Calculated properties

r2SCAN predicts that ScOs$_{2}$ (#194) has a density of states within about 0.4 eV of the Fermi level of 0.834 states/eV per atom. r²SCAN+U+rVV10 fit to orders predicts that cesium tetrachloromanganate(II) (Cs$_{2}$MnCl$_{4}$) (#139) has a magnon bandwidth by the fit to orders of 10 meV, a Curie-Weiss temperature by the fit to orders of -110 K and a magnon speed by the fit to orders of 5.7 km/s. Experimentally, it has a Curie-Weiss temperature of -140 K (α (low-temperature, K2NiF4 type), uncertainty 10 K). r2SCAN predicts that Li$_{2}$CrP$_{2}$ (#194) has a density of 2.90 g/cm³, an energy above competing phases of 225 meV/atom, a cohesive energy of 3.13 eV/atom and a states at Fermi level of 0.24 per eV per atom. r²SCAN+rVV10 predicts that TlVMo$_{3}$S$_{8}$ (#187) has a bulk modulus of 43 GPa. PET-OMat-S (machine-learned potential) predicts that ScInN$_{2}$ (#156) has a lowest optical phonon at the zone centre (negative if imaginary) of 121.3 cm⁻¹. r2SCAN predicts that Lu5(BO3)3(CO3)3 (P3) has a calculated band gap of 4.98 eV. PBE predicts that the (101) surface of Ni$_{2}$TlSe$_{2}$ (#139) (11.0 Å film) has a density of states within about 0.2 eV of the Fermi level of 0.832 states/eV per atom. r²SCAN+U gives NiFe$_{3}$O$_{5}$F (#14) a density of 5.26 g/cm³ and an energy above competing phases of 32 meV/atom. PBEsol gives ScAl$_{2}$N$_{3}$ (#156) (+1% uniaxial strain along [0001]) a lattice constant a of 3.186 Å, a lattice constant c of 8.026 Å, a density of 3.317 g/cm³, a mean distance to the nearest neighbour of 1.933 Å, a shortest distance from N to its first shell of neighbours of 1.904 Å and a longest distance from N to its first shell of neighbours of 2.141 Å. an independent-particle absorption spectrum (r²SCAN+rVV10, shifted to HSE06's gap) gives CsBrCl$_{4}$ (#12) a birefringence at 589 nm of 0.784, a refractive index at 589 nm of 2.04 and a calculated height of the onset of absorption above the band gap of 0.34 eV. PBEsol+DMFT at 600 K with U = 6.5 eV gives Tl$_{3}$VI$_{6}$ (#146) (u: 6.5, double counting: following, kelvin: 600) a magnetic ions' share of the states at the poorer edge of the gap by DMFT, taken as 0 if there is no gap or a wide band sets it of 55 %. HSE06 predicts that Li$_{2}$HgSe$_{2}$ (#12) has a calculated least direct gap of 2.74 eV. PBEsol gives Mg$_{2}$IrH$_{2}$ (#63) a net magnetic moment of 0.00 μB per atom. r²SCAN+rVV10 predicts that U$_{3}$O$_{7}$(OH)$_{4}$ (#1) has a density of 6.56 g/cm³, an energy above competing phases of 62 meV/atom and a cohesive energy of 5.72 eV/atom. r²SCAN, of the electrons alone, at long wavelengths predicts that CaSO4 (Cmcm) has a refractive index of 1.566 and a birefringence of 0.015. As measured, it has a refractive index of 1.569 (anhydrite, at 589 nm) and a size of the birefringence of 0.044 (anhydrite, at 589 nm, gamma minus alpha). PBEsol, harmonic predicts that NaAcPo$_{2}$ (#166) (element: Na) has a lowest optical phonon at Γ (negative if imaginary) by PBEsol of 66 cm⁻¹, a highest phonon at Γ without the LO shift by PBEsol of 132 cm⁻¹, a lowest phonon among the waves that double the cell (negative if imaginary) by PBEsol of 21 cm⁻¹, a most imaginary phonon (negative, or 0 if there is none) by PBEsol of 0 cm⁻¹, a top of the phonon spectrum by PBEsol of 150 cm⁻¹ and a mean phonon frequency by PBEsol of 78 cm⁻¹. vdW-DF3-opt2 predicts that CaSnS2 (P4/mmm) has a volume of 23.7 Å³ per atom. PBE gives MgGa (I41/a) a bulk modulus of 49 GPa. PBE predicts that titanium (Ti) (#225) has a density of states within about 0.2 eV of the Fermi level of 1.736 states/eV per atom, a mean Fermi velocity of 3.342 10⁵ m/s, a Drude plasma energy (mean over directions) of 5.718 eV and a resistivity times mean free path, ρλ (mean over directions) of 5.544 10⁻¹⁶ Ω m². In the lab, Ti (P63/mmc) shows a plasma energy of 2.52 eV (Drude fit by eye to infrared optical constants). r²SCAN+rVV10 gives germanium selenide (GeSe) (#36) a calculated Kane energy of the transition across the least direct gap of 1.33 eV. r2SCAN gives DyNiB$_{12}$ (#216) a volume of 7.9 Å³ per atom. r²SCAN+rVV10 gives TiVSnC (#164) a width of the hyperbolic range of photon energy of 0.00 eV, a chroma C* of 2, a lightness L* of 73, a redness a* of 1, a yellowness b* of -1 and a least plasma energy over polarisations of 2.02 eV. r2SCAN gives chromium diphosphide (CrP$_{2}$) (#58) a formation energy of -0.42 eV per atom. GFN1-xTB (tight binding) predicts that SnSi$_{5}$C$_{6}$ (#156) has a calculated widest gap near the Fermi level of 1.648 eV and a calculated gap between filled and empty levels of 1.648 eV. r²SCAN+rVV10 gives Mo3TlSb3 (P63/m) (no spin) a volume of 25.1 Å³ per atom. r²SCAN+rVV10 predicts that NaAuTe$_{2}$ (#63) has a formation energy of -0.39 eV per atom. r2SCAN predicts that TiNbH$_{4}$ (#123) has a volume of 7.5 Å³ per atom. AM05 gives α-magnesium hydride a volume of 10.2 Å³ per atom. In experiments on it, the volume is 10.27 Å³/atom (diffraction). r2SCAN predicts that NaLaCd$_{2}$O$_{4}$ (#15) has a mean electron effective mass of 0.38 electron masses. r2SCAN gives CaMg$_{7}$Pd (#149) a share of sunlight that a flat surface absorbs of 19 %, a plasmonic quality −ε1/ε2 at 532 nm of 1.63, a reflectance at 532 nm of 78 %, a transmittance of daylight through a film 10 nm thick of 29 % and a contrast of the reflectance between polarisations at 532 nm of 4 points. HSE06 predicts that RbYTe$_{2}$ (#194) has a volume of 37.6 Å³ per atom. PBE+SOC predicts that clausthalite (lead selenide) has a calculated band gap of 0.00 eV. Experimentally, it has a band gap of 0.27 eV (halite).